{"formula": "Ba2GeO4", "sg": "#62", "case": "at T = 300 K", "xc": "r2SCAN meta-GGA", "κph ∥ a [W/m·K]": 1.3, "lattice thermal conductivity along [010] [W/m·K]": 1.8, "phonon thermal conductivity parallel to c [W/m·K]": 1.8}
{"formula": "Ca2Rh3CuAs4", "sg": "#115", "xc": "r2SCAN meta-GGA", "K0 [GPa]": 114}
{"formula": "IrZn2", "sg": "#139", "xc": "r2SCAN meta-GGA", "L*": 76, "CIE a*": 3, "CIE 1976 b* coordinate": 2, "chroma (C*ab)": 4}
{"formula": "YMn2Ga2C", "sg": "P4/mmm", "xc": "r2SCAN meta-GGA", "real relative permittivity (n² − k²) at 633 nm": 0.01, "Im(ε) at 633 nm": 24}
{"formula": "BaO", "sg": "#194", "xc": "HSE06 hybrid DFT", "remark": "doubtful: it includes the strain energy of another functional's geometry", "enthalpy of formation [eV per atom]": -2.54, "experiment": "BaO (Fm-3m): formation enthalpy -558 kJ/mol (298 K)"}
{"formula": "LaScO3", "sg": "#187", "case": "in the LaYO3 lattice", "xc": "DFT-LDA", "calculated smallest direct gap [eV]": 1.513, "experiment": "unstrained LaScO3 (Pnma): band gap 6.0 eV (onset of optical conductivity)"}
{"formula": "Rb2FeF5", "sg": "#123", "case": "uniaxial strain ∥ [001]: +1.5%", "xc": "r2SCAN meta-GGA", "largest local spin magnetic moment μ_spin [Bohr magnetons]": 4.220, "strain energy per atom [meV per atom]": 1.068, "applied uniaxial stress (σ > 0 for tension) [GPa]": 1.349, "experiment": "unstrained Rb2FeF5 (Pnma): ordered moment 3.4 μB (for Fe, extrapolated to low temperature, non-collinear, neutron diffraction)"}
{"formula": "Na5Dy4Si4O16F", "sg": "#82", "case": "at T = 300 K", "xc": "r2SCAN meta-GGA", "lattice contribution to the thermal conductivity [W/m·K]": 1.7, "kL (no isotope scattering) [W/m·K]": 1.7, "lattice thermal conductivity including grain-boundary scattering (100 nm grains) [W/m·K]": 1.5, "lattice heat diffusivity [mm²/s]": 0.67, "isochoric heat capacity per unit volume [MJ/(m³ K)]": 2.56}
{"formula": "Na3AsS4", "sg": "#217", "xc": "HSE06 hybrid DFT", "mean atomic volume [Å³ per atom]": 22.2}
{"formula": "Ta2NiRu5B2", "sg": "#127", "xc": "r2SCAN meta-GGA", "per-atom electron population of the occupied B(2p) states": 2.5, "normalized first moment of the occupied B 2p projected density of states about EF [eV]": -4.80}
{"formula": "CuGaTeS", "sg": "#24", "xc": "r2SCAN meta-GGA", "remark": "without LO-TO splitting", "highest-frequency Γ mode without LO–TO splitting [cm^-1]": 302}
{"formula": "In5Ga2Sn5", "sg": "#12", "xc": "r2SCAN meta-GGA", "calculated electronic band gap [eV]": 0.00}